{"formula": "Er6Ga2Al", "sg": "Immm", "xc": "r²SCAN+rVV10", "mean atomic volume [Å³/atom]": 25.4}
{"formula": "Si0.071Sn0.929O2", "sg": "P42/mnm", "case": "random substitutional alloy", "xc": "DFT-r2SCAN", "mean atomic volume [Å³/atom]": 11.8}
{"formula": "Hf6GaSb2", "sg": "P-62m", "xc": "DFT-r2SCAN", "mean atomic volume [Å³/atom]": 21.1}
{"formula": "Sr3Ce2PaN6", "sg": "C2/m", "xc": "DFT-r2SCAN", "mean atomic volume [Å³/atom]": 17.2}
{"formula": "Gd2IrAl4Ge2", "sg": "I4/mmm", "xc": "DFT-r2SCAN", "mean atomic volume [Å³/atom]": 19.4}
{"formula": "MgAs2O6", "sg": "P-31m", "xc": "DFT-HSE06", "mean atomic volume [Å³/atom]": 9.9}
{"formula": "Ag2BeSnS4", "sg": "I-42m", "xc": "DFT-r2SCAN", "mean atomic volume [Å³/atom]": 21.1}
{"formula": "Ag8Cu", "sg": "P-3m1", "xc": "DFT-PBEsol", "mean atomic volume [Å³/atom]": 16.1}
{"formula": "SnMo2O8", "sg": "P2/c", "xc": "DFT-HSE06", "mean atomic volume [Å³/atom]": 12.3}
{"formula": "HfNi2Si2", "sg": "Fmmm", "xc": "DFT-r2SCAN", "mean atomic volume [Å³/atom]": 13.3}
{"formula": "wurtzite-derived Mg2SbN3", "xc": "DFT-r2SCAN", "mean atomic volume [Å³/atom]": 13.5}
{"formula": "In2Au3Sb5", "sg": "R3m", "xc": "PET-OMAD-S (machine-learned potential)", "mean atomic volume [Å³/atom]": 30.7}
{"formula": "B2 LuIr", "xc": "r²SCAN0", "mean atomic volume [Å³/atom]": 18.5, "experimental value": "volume = 18.50 Å³/atom (diffraction)"}
{"formula": "NdCuOSe", "sg": "P4/nmm", "xc": "DFT-r2SCAN", "mean atomic volume [Å³/atom]": 17.5}
{"formula": "ordered NaBeAs0.5P0.5", "sg": "C2/m", "xc": "DFT-PBEsol", "mean atomic volume [Å³/atom]": 17.7}
{"formula": "LaScNpO6", "sg": "P-31c", "xc": "DFT-r2SCAN", "mean atomic volume [Å³/atom]": 15.0}
{"formula": "MoRuCo", "sg": "P63/mmc", "xc": "r²SCAN-L", "mean atomic volume [Å³/atom]": 13.2}
{"formula": "B3As2Sb", "sg": "I-4m2", "case": "at 5 GPa", "xc": "DFT-PBEsol", "mean atomic volume [Å³/atom]": 14.5}
{"formula": "Rb2SrOsO6", "sg": "Fm-3m", "xc": "DFT-r2SCAN", "mean atomic volume [Å³/atom]": 16.1}
{"formula": "ScInCdSe3", "sg": "Cmcm", "xc": "MACE-MPA-0 (machine-learned potential)", "mean atomic volume [Å³/atom]": 26.8}
{"formula": "NpOBr2", "sg": "Cm", "xc": "r²SCAN+rVV10", "mean atomic volume [Å³/atom]": 23.6}
{"formula": "Sr2EuV2O8", "sg": "R-3m", "xc": "DFT-r2SCAN", "mean atomic volume [Å³/atom]": 13.9}
{"formula": "Na2BaNiAl20TiO35", "sg": "P-1", "xc": "DFT-r2SCAN", "mean atomic volume [Å³/atom]": 10.4}
{"formula": "paraelectric hexagonal YMnO3", "sg": "P63/mmc", "xc": "DFT-r2SCAN", "mean atomic volume [Å³/atom]": 12.4, "experimental value": "YMnO3 (P63cm): volume = 12.37 Å³/atom (180 K, diffraction)"}